At the r2SCAN+rVV10 level, spinel Lu2MnSe4 (at 300 K) shows a phonon frequency below which 50% of the heat is carried of 29 1/cm and a phonon frequency below which 90% of the heat is carried of 70 1/cm. According to r2SCAN+rVV10, AgBiP2Se6 [R-3] has a shortest P–Se distance of 2.19 angstrom, a shortest Ag–Se distance of 2.77 angstrom and a shortest Bi–Se distance of 2.95 angstrom. According to DFT-HSE06, Ag2SnCl4 [I41/amd] has a calculated direct band gap of 3.41 eV, a calculated energy gap including spin-orbit interaction of 2.84 eV and a calculated minimum vertical band gap in the presence of SOC of 3.36 eV. According to rVV10, PtSBr2 [P21/m] (+2% biaxial strain in the (100) plane, other dimensions held) has a calculated electronic band gap of 1.08 eV. According to r2SCAN+rVV10, P-1 In4Sn3O12(001) deposited on P63/mmc indium monoselenide (0001) has a work of separation (WoS) of 0.32 J/m², a minimum interfacial distance of 2.88 angstrom and a potential step due to the interface dipole of 0.49 eV. According to DFT-r2SCAN, YNi2 [P6/mmm] has a mean Bader atomic volume of yttrium of 15.1 Å^3 and a mean Bader atomic volume of nickel of 18.0 Å^3. According to HSEsol, the (10-10) surface of ScAuSn [P63mc] (3.9 Å film) (remark: doubtful: it includes the strain energy of another functional's geometry) has a surface energy per unit area of 1.53 J/m². According to PBEsol+DMFT, Fe3Al2Si [P-3m1] has a largest lasting magnetic moment of any d shell in the paramagnetic regime of 0.320 μB, a highest instantaneous on-site magnetic moment of the d electrons of 1.633 μB and a m*/m_band of 1.449. At the r2SCAN+SOC level, free carriers (electrons) in BaBiNbO6 [P-31c] shows a thermopower at 600 K for a doping level of 1e+18 cm⁻³ of -612 uV/K, a thermopower at 600 K for a doping level of 1e+19 cm⁻³ of -414 uV/K, a thermopower at 600 K for a doping level of 1e+20 cm⁻³ of -219 uV/K and a thermopower at 600 K for a doping level of 1e+21 cm⁻³ of -52 uV/K. According to the study of doping limits (r2SCAN, against HSE06's band edges), In6Al29P36H3 [P3m1] has a p-type Fermi level limit above E_v of 1.18 eV, an n-type dopability limit below the conduction-band minimum (CBM) of 0.77 eV and a lesser of the p-type doping limit above E_V and the n-type doping limit below E_C of 0.77 eV. According to rVV10, HfSe5 [Cmcm] has a V/N of 26.9 A^3/atom. At the DFT-r2SCAN level, NiCuAl [Cmcm] shows a calculated electronic band gap of 0.00 eV. According to a search for hops corrected in HSE06 (with a learned potential, which alone relaxed some or all structures), ScGaO3 [P63cm] (ion: Cu, by: interstitial, directions: 1) has a copper interstitial migration energy along the most favorable pathway (HSE06) of 0.63 eV. At the DFT-r2SCAN level, Hf2In2C [R-3m] shows an intensity reflection coefficient at 450 nm of 52 %, an intensity reflection coefficient at 550 nm of 54 %, an intensity reflection coefficient at 633 nm of 56 % and an intensity reflection coefficient at 650 nm of 56 %. According to DFT-r2SCAN, Y4Rh3Cu [P4/mmm] has an yttrium electric field gradient (V_zz) of 1.72 ×10²¹ V/m², an EFG asymmetry parameter η at the Y site of 0.61, a copper electric field gradient (V_zz) of 0.26 ×10²¹ V/m², an EFG asymmetry parameter η at the Cu site of 0.00, an absolute value of eQV_zz/h at the copper nucleus of 1.36 MHz and a highest Cu NQR frequency of 0.682 MHz. At the DFT-r2SCAN level, Fe3Ge [Pm-3n] shows an intensity reflection coefficient at 450 nm of 62 %, an intensity reflection coefficient at 550 nm of 61 %, an intensity reflection coefficient at 633 nm of 63 % and an intensity reflection coefficient at 650 nm of 63 %. At the PBEsol+DMFT level, Hf5Rh [C2/m] (on the lattice of Ta5Rh) shows a largest lasting magnetic moment of any d shell in the paramagnetic regime of 0.028 μB, a highest instantaneous on-site magnetic moment of the d electrons of 1.228 μB and a m*/m_band of 1.006. According to dielectric-dependent PBE0, amorphous Mg0.9Sc0.1O1.05 on GaN (remark: a learned potential made the glass) has a calculated dielectric film band gap (E_g) of 5.62 eV. According to DFT-r2SCAN, Zr6IrP2 [P-62m] has a n(Zr 4d) per atom summed over filled states of 3.1, a centroid of the occupied Zr 4d PDOS (E_F = 0) of -1.95 eV, a n(Ir 5d) per atom summed over filled states of 7.8, a centroid of the occupied Ir 5d PDOS (E_F = 0) of -3.51 eV, a n(P 3p) per atom summed over filled states of 3.8 and a centroid of the occupied P 3p PDOS (E_F = 0) of -3.84 eV. According to DFT-r2SCAN, Sr2MgMoO6 [Fm-3m] has a strontium electric field gradient (V_zz) of 0.00 ×10²¹ V/m², a magnesium electric field gradient (V_zz) of 0.00 ×10²¹ V/m², a molybdenum electric field gradient (V_zz) of 0.00 ×10²¹ V/m², an oxygen electric field gradient (V_zz) of 0.168 ×10²¹ V/m², an EFG asymmetry parameter η at the O site of 0.00 and an absolute value of eQV_zz/h at the oxygen nucleus of 0.104 MHz. According to DFT-r2SCAN, Lu2Sn2O7 [Fd-3m] has a m_e* of 0.34 m_0. According to DFT-r2SCAN, Y2Te3 [Fddd] has a min. optical phonon freq. at Γ (imag. as negative) of 36.37 1/cm. At the DFT-r2SCAN level, ErOsB4 [Pbam] shows a real relative permittivity (n² − k²) at 633 nm of 9.2 and an ε″(633 nm) of 11. According to r2SCAN+rVV10, Pnma dinickel silicide (100) deposited on Pm-3m ErMg(110) has a work of separation (WoS) of 3.76 J/m², a minimum interfacial distance of 2.47 angstrom and a CPD of 0.71 eV. According to r2SCAN+rVV10, defect stannite CdIn2Te4 has a calculated electronic band gap of 1.01 eV. Experimentally, CdIn2Te4 (I-4) has a band gap of 1.27 eV (optical absorption). At the DFT-r2SCAN level, the (100) facet of Ca2In2Bi3 [C2/m] (8.1 Å film) shows an average DOS within approximately ±0.2 eV of the Fermi level of 0.662 states/eV per atom. At the DFT-r2SCAN level, CaPb(BO3)2 [R-3] shows a bulk modulus B of 115 GPa. According to HSE06+SOC, Cd2Ge2AsP3 [C2] has an undoped Seebeck coefficient along the best-conducting direction at 900 K of -424 uV/K, an undoped Seebeck coefficient along the second-best conducting direction at 900 K of -457 uV/K and an undoped Seebeck coefficient along the third-best conducting direction at 900 K of -487 uV/K. According to DFT-r2SCAN, AgPd(BF4)2 [C2/m] has a shortest B–F distance of 1.38 angstrom, a shortest Pd–F distance of 2.20 angstrom and a shortest Ag–F distance of 2.52 angstrom. According to r2SCAN with HSE06 band edges, holmium substituting for palladium in BaPdTeO6 [P312] (remark: further charges may be stable; 4f levels left out) has an acceptor ionization energy (0/−1) of 1.03 eV and a trap depth E_c − E_t (0/−1) of 2.29 eV. According to DFT-r2SCAN, La5ZnIn4 [P4/mmm] has a shear elastic modulus of 23.6 GPa, a Young's modulus E of 61.1 GPa, a negative ratio of transverse to axial strain of 0.29, a crystallographic density D_x of 6.73 g/cm^3, a bulk modulus of elasticity of 49.4 GPa and a Ranganathan–Ostoja-Starzewski anisotropy index of 2.0. At the DFT-r2SCAN level, YbNiGa [Pnma] shows a nickel electric field gradient (V_zz) of 3.08 ×10²¹ V/m², an EFG asymmetry parameter η at the Ni site of 0.38, an absolute value of eQV_zz/h at the nickel nucleus of 12.1 MHz, a highest Ni NQR frequency of 6.18 MHz, a gallium electric field gradient (V_zz) of 3.95 ×10²¹ V/m² and an EFG asymmetry parameter η at the Ga site of 0.69.